DFT results

formula & space group & case & method & remark & result & experiment \\
\hline
Hf2PdAl8 & P4/mmm & - & r2SCAN meta-GGA & - & mean Bader basin volume V$_{Bader}$ of Hf 17.0 Å³; mean Bader basin volume V$_{Bader}$ of Pd 32.6 Å³; mean Bader basin volume V$_{Bader}$ of Al 14.9 Å³ & - \\
cubic SrYPd$_{4}$ intermetallic & #216 & - & r2SCAN meta-GGA & - & imaginary part of the interband dielectric function at 3 eV 13; imaginary part of the interband dielectric function at 5 eV 5.5 & - \\
triclinic yttrium zirconium telluride Y$_{6}$ZrTe$_{8}$ & #2 & - & r2SCAN meta-GGA & - & D$_{calc}$ 6.02 g cm⁻³; energy above the convex hull of competing phases 74 meV/atom; cohesive energy of the solid 4.74 eV/atom; density of states at the Fermi level 0.35 per eV per atom & - \\
orthorhombic Hg$_{2}$Cd$_{3}$S$_{3}$Se$_{2}$ & #44 & - & HSE06 hybrid DFT & - & formation enthalpy -0.54 eV/atom & - \\
BaPb2O2Te & P21/m & - & r²SCAN+rVV10 & - & elastic tensor component C$_{46}$ -1.1 GPa & - \\
KTlH2I4 & I422 & - & vdW-DF2 & doubtful & electron band mass 0.41 m₀ & - \\
tetragonal LaCuOTe & #129 & - & B1WC & - & calculated electronic band gap 2.25 eV & band gap 2.29 eV (powder, 293 K, diffuse reflectance) \\
Fr3Mg2F7 & I4/mmm & - & r2SCAN meta-GGA & - & average net Bader charge per Fr atom 0.92 e; average net Bader charge per Mg atom 1.80 e; average net Bader charge per F atom -0.91 e & - \\
monoclinic YSbSe$_{3}$ & #11 & T/K = 300 & r²SCAN+rVV10 & - & lattice contribution to the thermal conductivity parallel to a 3.1 W m⁻¹ K⁻¹; lattice thermal conductivity κ$_{l}$ in the b direction 5.5 W m⁻¹ K⁻¹; lattice thermal conductivity along the c axis 0.84 W m⁻¹ K⁻¹ & - \\
tetragonal scandium cobalt nickel phosphide ScCoNiP$_{2}$ & #119 & - & r2SCAN meta-GGA & - & ε$_{1}$ at 633 nm -0.55; imaginary relative permittivity (2nk) at 633 nm 21 & - \\
monoclinic KNa$_{2}$TlBrCl$_{3}$ & #6 & +1.5% (001) biaxial strain & HSE06 hybrid DFT & - & calculated electronic band gap 4.58 eV & - \\
monoclinic C$_{12}$H$_{8}$Ag$_{2}$N$_{4}$ & #15 & - & r²SCAN+rVV10 & - & hole eff. mass (5° from [101]) 2.2 m₀; m$_{h}$* (∥ b) 3.1 m₀; hole eff. mass (7° from [10$\bar{1}$]) 5.0 m₀ & - \\
rhombohedral Y$_{3}$Rh$_{4}$Zn intermetallic & #166 & - & r2SCAN meta-GGA & - & average interband contribution to Im(ε) in the 800–2500 nm range 38 & - \\
tetragonal tantalum iridium antimonide Ta$_{4}$Ir$_{5}$Sb$_{5}$ & #82 & T/K = 300 & r2SCAN meta-GGA & - & third-order force as a percentage of the second-order force for classical thermal displacements 12; four-phonon scattering as a percentage of all scattering of heat-carrying phonons 2; percentage contribution of tunneling to thermal conductivity 1 & - \\
triclinic C$_{18}$H$_{14}$N$_{2}$O$_{4}$ & #2 & - & r²SCAN+rVV10 & - & electron band mass 16.00 m₀ & - \\
MnPo7O16 & C2 & - & r2SCAN meta-GGA & - & maximum on-site magnetic moment 2.56 Bohr magnetons; saturation magnetization 0.00 T; magnetic energy difference ΔE = E$_{other}$ − E$_{FM}$ (lowest-energy other order) -2 meV per magnetic atom & - \\
LaNiCoSn2 & P4/nmm & - & PET-OMat-S (machine-learned potential) & - & V/N 20.5 Å³ per atom & - \\
orthorhombic silver nickel fluoride Ag$_{2}$NiF$_{4}$ & #55 & - & r²SCAN+U & - & V/N 12.9 Å³ per atom & - \\
tetragonal Tl$_{3}$Re$_{2}$OCl$_{10}$ & #139 & - & r²SCAN+rVV10 & - & principal component of the electric field gradient at the rhenium site 25.4 ×10²¹ V/m²; Re quadrupolar asymmetry parameter η$_{Q}$ 0.30; magnitude of e²qQ/h at the Re site 1189 MHz; highest-frequency Re NQR line 351 MHz; principal component of the electric field gradient at the oxygen site -3.69 ×10²¹ V/m²; O quadrupolar asymmetry parameter η$_{Q}$ 0.17 & - \\
wurtzite BeO & - & Li–B defect pair ($\mathrm{Li_{Be}}$–$\mathrm{B_{Be}}$) & HSE06 hybrid DFT & - & binding energy E$_{b}$ (p-type limit, E$_{F}$ = E$_{v}$, positive = bound) 0.17 eV; binding energy E$_{b}$ (E$_{F}$ = E$_{v}$ + E$_{g}$/2, positive = bound) 0.83 eV; binding energy E$_{b}$ (neutral defects, positive = bound) 8.04 eV & - \\
monoclinic PbInS$_{2}$Cl & #11 & - & r²SCAN+rVV10 shifted to the HSE06 gap & - & calculated offset of the absorption onset above the band gap 0.78 eV; direct absorption onset at α = 10 μm⁻¹ 3.58 eV; direct optical absorption coefficient α at λ = 589 nm 0.00 per μm; theoretical maximum power conversion efficiency of a 0.5 μm thick solar cell from direct absorption 3.9 % & - \\
triclinic lanthanum copper tungsten oxide LaCuW$_{2}$O$_{8}$(10$\bar{1}$) surface & #2 & terminated by O over O, from the bulk band edges & HSE06 hybrid DFT & - & surface ionization energy 6.38 eV & - \\
tetragonal magnesium titanium nickel antimonide MgTiNi$_{2}$Sb$_{2}$ & #122 & Te incorporated on the Sb sublattice, x_Te = 25% & PBEsol+U & - & calculated energy separation between the highest filled and lowest empty states 0.000 eV & - \\
orthorhombic Zn$_{2}$GaO$_{2}$N & #36 & self-trapped electron & r2SCAN meta-GGA & no self-trapped carrier was found & self-trapping energy 0.00 eV & - \\
monoclinic SnSi$_{2}$S$_{6}$ & #15 & - & r2SCAN meta-GGA & - & effective mass of conduction electrons along a direction inclined 2° to the reciprocal lattice vector a* 0.52 m₀; electron effective mass along b 1.4 m₀; effective electron mass at 2° to the c direction 7.7 m₀ & - \\
orthorhombic PtSiGe & #31 & - & HSE06 hybrid DFT & - & speed of sound (longitudinal, polycrystalline) 4.976 km s⁻¹; polycrystalline transverse sound velocity 2.705 km s⁻¹; Debye temperature from elastic constants 352.0 K & - \\
hexagonal Ni$_{2}$SbTe$_{2}$ & #194 & - & r²SCAN+rVV10 & - & vibrational contribution to the free energy at 50 K 26 meV/atom; vibrational contribution to the free energy at 100 K 22 meV/atom; vibrational contribution to the free energy at 200 K 0.0 meV/atom; vibrational contribution to the free energy at 298 K -33 meV/atom; vibrational contribution to the free energy at 600 K -177 meV/atom; vibrational contribution to the free energy at 1000 K -429 meV/atom & - \\
2H-MoS2 & P63/mmc & - & r²SCAN+rVV10 shifted to the HSE06 gap & - & calculated offset of the absorption onset above the band gap 0.68 eV; direct absorption onset at α = 10 μm⁻¹ 2.15 eV; direct optical absorption coefficient α at λ = 589 nm 0.00 per μm; theoretical maximum power conversion efficiency of a 0.5 μm thick solar cell from direct absorption 12.3 % & - \\
orthorhombic Ni$_{5}$Al$_{7}$ intermetallic & #38 & - & r2SCAN meta-GGA & - & density of states within about 0.4 eV of the Fermi energy 0.419 states/eV per atom & - \\
trigonal barium scandium rhenium oxide BaScReO$_{6}$ & #149 & - & r2SCAN meta-GGA & - & distance to the convex hull 66 meV/atom; cohesive energy of the solid 6.14 eV/atom; D$_{calc}$ 5.55 g cm⁻³; formation energy per atom including spin-orbit coupling -2.723 eV/atom & - \\
monoclinic Sc$_{3}$Al$_{3}$SiN$_{5}$ & #8 & dopants on mutually distant sites & r2SCAN meta-GGA & doubtful: it includes the strain energy of another functional's geometry & pair association energy (negative favors association) -1.832 eV & - \\
BaCeCl4 & C2/c & - & r²SCAN+U & - & V/N 30.2 Å³ per atom & - \\